Computed values

r²SCAN predicts that Ag2 Ge1 S3 (Imm2, No. 44) has an atomic volume of 22.2 Å3/atom. When Ag2 Ge1 S3 (Cmc21) is measured, the volume is 22.06 Å³/atom (diffraction).

r²SCAN gives B3 Ca1 N1 (P2_1/c, No. 14) a net spin moment of 0.00 Bohr magnetons per atom.

r²SCAN+U+rVV10 gives Cl6 Cu2 Hg1 Rb1 (P-1, No. 2) a NN Cu–Cl separation of 2.24 angstrom, a NN Hg–Cl separation of 2.30 angstrom and a NN Rb–Cl separation of 3.24 angstrom.

r²SCAN gives Na7O2I3 (I4/mmm) a linear pressure coefficient of E_g of 140 meV/GPa, a computed volumetric deformation potential of the energy gap of -3.72 eV, a computed direct-gap volume deformation potential a_V of -3.72 eV and a modulus of hydrostatic compression of 26.6 GPa.

r²SCAN gives Ag1 Ge2 Hf1 (P4/nmm, No. 129) a DOS at the Fermi level (SOC included) of 0.37 per eV per atom.

r²SCANh predicts that Cs2AgSbCl6 double perovskite (geometry optimized at the r²SCAN+rVV10 level) has a computed minimum direct energy gap of 3.25 eV.

WC gives Zn2Ge2PAs3 (Fmm2) (remark: doubtful: it includes the strain energy of another functional's geometry) an E − E(C2 ordering) of 21.36 meV/atom.

r²SCAN gives alpha-NiMoO4 (C2/m) (+0.8% biaxial strain in the (001) plane) a net spin moment of 0.33 Bohr magnetons per atom.